Simulation summary

According to r²SCAN+rVV10 with HSE06 band edges, a bismuth monovacancy in rhombohedral Bi2GeSe4 (space group R-3m) (at the allowed chemical potentials that minimize its formation energy) (remark: further charges may be stable) has a formation energy with Fermi level at valence band top (charge +3) of 1.43 eV, a formation energy with Fermi level at valence band top (charge +2) of 1.67 eV, a formation energy with Fermi level at valence band top (charge +1) of 1.64 eV and a formation energy with Fermi level at valence band top (charge -3) of 1.77 eV. At the PBEsol level, tetragonal Mg4CuSi (space group I422) shows a lowest optical phonon at the zone centre (negative if imaginary) of 130.7 cm⁻¹, a resistivity from phonons at 300 K (in the basal plane) of 12.69 μΩ cm, a resistivity from phonons at 300 K (along c) of 10.23 μΩ cm, an electron-phonon coupling constant λ of 0.337 and an electrons' mean free path at 300 K of 12.33 nm. At the derived from HSE06, and from the study of self-trapping (r²SCAN, with the carrier's self-interaction removed), with any spin-orbit correction level, LuAlO3 (space group Pnma) shows a computed band gap, with any spin-orbit shift, less the depth of the self-trapped hole's level of 6.28 eV. At the r2SCAN level, the 119Sn Mössbauer spectrum of hexagonal Pd5AuSn3 (space group P63/mcm) shows an isomer shift against CaSnO3 or SnO2 (Sn) of 1.58 mm/s, a quadrupole splitting (Sn) of -0.90 mm/s, a field gradient Vzz (Sn) of 10.7 ×10²¹ V/m² and a field gradient's asymmetry (Sn) of 0.24. According to r2SCAN, orthorhombic Ag2AuGa (space group Pnma) has an electrons per atom (filled shells, Ag 4d) of 9.8, a band centre from the Fermi level (filled shells, Ag 4d) of -4.85 eV, an electrons per atom (filled shells, Au 5d) of 9.6, a band centre from the Fermi level (filled shells, Au 5d) of -4.93 eV, an electrons per atom (filled shells, Ga 4s) of 1.5 and a band centre from the Fermi level (filled shells, Ga 4s) of -6.31 eV. At the PBEsol level, a neutral Te-on-S antisite (site 1 of 3) in Zn6S3Se2Te (space group Cm) (36-atom cell, from the pure elements) shows a defect formation energy of 1.06 eV. According to MACE-MPA-0 (machine-learned potential), rhombohedral BaPtGe2 (space group R-3m) has a bulk modulus of 67 GPa. At the r2SCAN level, Ti2Mo2C3 (space group C2/m) (+2.25% biaxial strain in the (001) plane, other dimensions held) shows a lowest optical phonon at the zone centre (negative if imaginary) of 173.2 cm⁻¹. At the r2SCAN level, orthorhombic CoSbTe (space group Pmn21) shows an absorption of a small sphere in water (400 to 700 nm) of 7.8 μm²/μm³ and an absorption of a small sphere in water (700 to 1350 nm) of 1.7 μm²/μm³. At the r²SCAN+rVV10 level, monoclinic HfSe2Br2 (space group C2/m) (remark: doubtful: it includes the strain energy of another functional's geometry) shows an energy of formation of -1.36 eV/atom. At the r²SCAN+U level, Li8CoO6 (space group P63cm) shows a bulk modulus of 80 GPa. At the r2SCAN level, L12 YPt3 (space group Pm-3m) shows a volume of 17.2 Å³/atom. In experiments on it, the volume is 16.84 Å³/atom (diffraction). According to r²SCAN+rVV10, orthorhombic CsH2SI (space group Pmma) has an electron mass within layers of 0.53 m_e, an electron density of states mass of 0.52 m_e, an effective density of conduction states at 300 K of 9.5e+18 per cm³, a distance to the next conduction band of 0.48 eV, a hole mass of 1.5 m_e and a hole mass within layers of 2.4 m_e. According to r²SCAN+rVV10, Na3Bi (space group P-3c1) has a hole mass (in the ab plane) of 0.96 m_e and a hole mass (along c) of 3.2 m_e. At the r²SCAN+rVV10 level, monoclinic Sr2ZnBiAs (space group P21/m) (calculated at 300 K) shows a frequency below which heat is carried in 100 nm grains (50%) of 39 cm-1 and a frequency below which heat is carried in 100 nm grains (90%) of 90 cm-1. According to r2SCAN, rhombohedral Sc8CO3S3 (space group R-3m) has a volume of 14.9 Å³/atom. According to r²SCAN+rVV10, monoclinic LiTlCdTe2 (space group C2/m) has a field gradient Vzz (Li) of 0.035 ×10²¹ V/m², a field gradient's asymmetry (Li) of 0.80, a quadrupole coupling size (Li) of 0.033 MHz, a highest NQR line (Li) of 0.018 MHz, a field gradient Vzz (Tl) of 2.96 ×10²¹ V/m² and a field gradient's asymmetry (Tl) of 0.91. According to r2SCAN, Ca2Pt2Zn3Ga (space group Cm) has a states at the Fermi level of 0.44 per eV per atom. At the HSE06+BSE level, trigonal CaBNO5 (space group P3121) shows a binding energy of the lowest direct exciton of 1.474 eV and a refractive index at 589 nm with excitons of 1.873. At the HSE06 level, ZrTeSe2 (space group P21/m) shows a computed layer band gap of 0.55 eV. At the r2SCAN level, amorphous 77SiO2-14.9Y2O3-8TiO2 (mol%) (remark: a learned potential made the glass) shows a formation energy of -3.138 eV/atom. At the r2SCAN level, trigonal Sr5Ta4O15 (space group P-3c1) shows a distance to the next valence band of 0.00 eV. According to r2SCAN, tetragonal Y2Pd2Sn (space group P4/mbm) has an energy of formation of -0.96 eV/atom. At the r2SCAN level, BaCa3Si10O6N12 (space group P1) shows a static permittivity of 11.0. At the r2SCAN level, orthorhombic Sr3Pd2Cu3 (space group Cmcm) shows a nearest neighbours (Cu–Cu) of 2.39 Å, a nearest neighbours (Pd–Cu) of 2.53 Å, a nearest neighbours (Sr–Cu) of 3.13 Å and a nearest neighbours (Sr–Pd) of 3.16 Å. At the r2SCAN level, orthorhombic Zn2SiO5 (space group Imm2) shows an energy of formation of -1.87 eV/atom. At the r²SCAN+U level, trigonal Cr2TaO6 (space group P-31m) shows a mean Bader charge (Cr) of 1.99 e, a mean Bader charge (Ta) of 3.07 e and a mean Bader charge (O) of -1.17 e. According to r²SCAN+rVV10, triclinic C12H14N2OS (space group P-1) has an elastic constant (C44) of 7.6 GPa, an elastic constant (C55) of 4.7 GPa, an elastic constant (C66) of 6.0 GPa, an elastic constant (C14) of -0.5 GPa, an elastic constant (C15) of 0.5 GPa and an elastic constant (C16) of -0.2 GPa. According to r²SCAN+U+rVV10, triclinic Li8Fe4O11 (space group P1) has a shear modulus of 63 GPa and a Young's modulus of 157 GPa. At the r2SCAN level, SrPtGeSi2 (space group I4mm) (remark: metallic, and in good metals electrons carry most of the heat) shows a bulk over shear modulus of 1.91, a longitudinal sound speed of 4.83 km/s, a transverse sound speed of 2.68 km/s, a mean sound speed of 2.99 km/s, a Debye temperature of 332 K and a minimum lattice thermal conductivity of 0.79 W/(m K). According to HSE06, CsP3O8 (space group P-3) has a computed least direct gap of 7.42 eV. At the r2SCAN level, a (103)-oriented surface of tetragonal CaNi4As3 (space group P4/mmm) (spin-restricted) shows a surface energy of 0.68 J/m2.